{"formula": "pyrochlore Y2Ge2O7", "xc": "DFT-r2SCAN", "volume [Å³/atom]": 11.1, "experiment": "Y2Ge2O7 (P43212): volume = 13.01 Å³/atom (295 K, diffraction)"}
{"formula": "InScTe2", "sg": "P-3m1, No. 164", "case": "superlattice, 1/1 stacking", "xc": "DFT-PBEsol", "volume [Å³/atom]": 29.6}
{"formula": "Mo5Ge3", "sg": "I4/mcm, No. 140", "xc": "DFT-PBEsol", "volume [Å³/atom]": 14.8}
{"formula": "V2RuO5", "sg": "P-1, No. 2", "xc": "DFT-HSE06", "volume [Å³/atom]": 10.0}
{"formula": "bcc K", "case": "(001) plane strained biaxially by -2%", "xc": "r²SCAN+rVV10", "volume [Å³/atom]": 73.8, "experiment": "unstrained K (Im-3m): volume = 72.23 Å³/atom (78 K, diffraction)"}
{"formula": "Rb7SmFe6O2(PO4)8", "sg": "P-1", "xc": "r²SCAN+U", "volume [Å³/atom]": 14.8}
{"formula": "CdK2GeSe4", "sg": "I-4, No. 82", "xc": "DFT-HSE06", "volume [Å³/atom]": 31.4}
{"formula": "HfZr3Sn2", "sg": "P-4m2", "xc": "DFT-r2SCAN", "volume [Å³/atom]": 22.9}
{"formula": "CaCO3-IIIb", "sg": "P-1", "xc": "DFT-r2SCAN", "volume [Å³/atom]": 11.7, "experiment": "CaCO3 (R-3c): volume = 12.23 Å³/atom (298 K, diffraction)"}
{"formula": "SnZrS2Se2", "sg": "Cm, No. 8", "case": "(010) plane strained biaxially by +1.5%", "xc": "DFT-r2SCAN", "volume [Å³/atom]": 26.2}
{"formula": "PbAu3Ag", "sg": "C2/c, No. 15", "xc": "DFT-HSE06", "volume [Å³/atom]": 19.7}
{"formula": "AlPtRhMg", "sg": "F-43m, No. 216", "xc": "OFR2", "volume [Å³/atom]": 14.0}
{"formula": "Ir4YLaSi4", "sg": "P4/mmm, No. 123", "xc": "DFT-r2SCAN", "volume [Å³/atom]": 17.0}
{"formula": "IrFe", "sg": "Pm-3m, No. 221", "xc": "DFT-r2SCAN", "volume [Å³/atom]": 13.4}
{"formula": "Zn3Hg3Se2S2Te2", "sg": "Cm, No. 8", "xc": "optB88-vdW", "volume [Å³/atom]": 28.0}
{"formula": "rhombohedral AlLaO3", "case": "(0001) plane strained biaxially by -3%", "xc": "DFT-PBEsol", "volume [Å³/atom]": 10.3, "experiment": "unstrained AlLaO3 (R-3c): volume = 11.05 Å³/atom (diffraction)"}